DFT-r2SCAN predicts that trigonal BaSrMgF6 (space group #163) has a formation energy of -3.98 eV per atom. G₀W₀@r²SCAN (with r²SCAN's spin-orbit coupling added) gives monoclinic Tl2SnSeS2 (space group #12) a computed least direct gap by G0W0 with spin-orbit coupling of 1.64 eV and a computed excess of the least direct gap over the band gap by G0W0 with spin-orbit coupling of 0.00 eV. DFT-r2SCAN gives monoclinic La2Zn2Al3 (space group #12) a states at the Fermi level per eV per atom of its element (La 5d) of 0.71, a states at the Fermi level per eV per atom of its element (La 4f) of 0.083, a states at the Fermi level per eV per atom of its element (Zn 3d) of 0.010 and a states at the Fermi level per eV per atom of its element (Al 3p) of 0.28. r²SCAN+rVV10 gives Pm-3m TmTl(100) on Pnma SrSnO3(010) a shortest distance across of 2.06 Å and an interface dipole of 0.12 eV. DFT-r2SCAN predicts that Sr2Cu3AgAs4 (space group P-4m2) has a resistivity times mean free path along worst axis of 53.8 ×10⁻¹⁶ Ω m². r²SCAN+rVV10 predicts that orthorhombic Tl2InCl3 (space group #63) has an electron mass (along b) of 0.43 m_e, an electron mass (along c) of 0.57 m_e and an electron mass (along a) of 0.64 m_e. DFT-r2SCAN gives Ba3TeO6 (space group P21/c) a mean electron effective mass of 0.66 electron masses. DFT-r2SCAN predicts that Ba2AcSbO6 (space group R-3) has an energy above hull of 0.0 meV/atom, a cohesive energy of 5.53 eV/atom, a density of 7.12 g/cm³ and a formation energy with spin-orbit coupling of -2.808 eV/atom. DFT-r2SCAN gives monoclinic La2AuAs2O (space group #12) a volume of 22.4 Å³ per atom. r²SCAN+rVV10 predicts that L10 NiPt (space group #123) (applied [001]–[100] shear of +4.5%) has a density of states within about 0.2 eV of the Fermi level of 0.994 states/eV per atom, a mean Fermi velocity of 4.118 10⁵ m/s, a spin polarisation near the Fermi level of -61.45 %, a largest spin moment on one atom of 0.936 μB, an energy relative to the unstrained cell of 11.85 meV/atom and a shear stress of 6.518 GPa. When unstrained Ni0.5Pt0.5 (alloy, Fm-3m) is measured, the ordered moment is 0.28 μB (for Ni, magnetic diffuse neutron scattering). HSE06+D3 predicts that rhombohedral PdSn11S24 (space group #148) has a net magnetic moment of 0.00 μB per atom. r²SCAN with HSE06 band edges predicts that a S vacancy in tetragonal AgMg2InS4 (space group #121) (remark: further charges may be stable) has a transition level above valence band (+2/0) of 1.07 eV and a transition level below conduction band (+2/0) of 1.75 eV. DFT-r2SCAN predicts that orthorhombic Ag6Zn5Ga (space group #65) has an electrons per atom (filled shells, Ga 4p) of 3.1 and a band centre from the Fermi level (filled shells, Ga 4p) of -3.53 eV. DFT-HSE06 predicts that N at the O position paired with F at the O position in monoclinic InGaZnO4 (space group #10) (ordered alloy phase) (remark: the host may rearrange around N_O(+2)) has a binding energy (positive if they attract) (F_O(+1) + N_O(+2) → F_O–N_O(+3)) of -0.68 eV. r²SCAN+rVV10 gives TaS2(0001) on top of V3B4(001) a work of separation of 2.94 J/m², a shortest distance across of 2.29 Å and a contact potential of 2.14 eV. DFT-HSE06 gives double perovskite K2LiInF6 a computed band gap of 7.87 eV.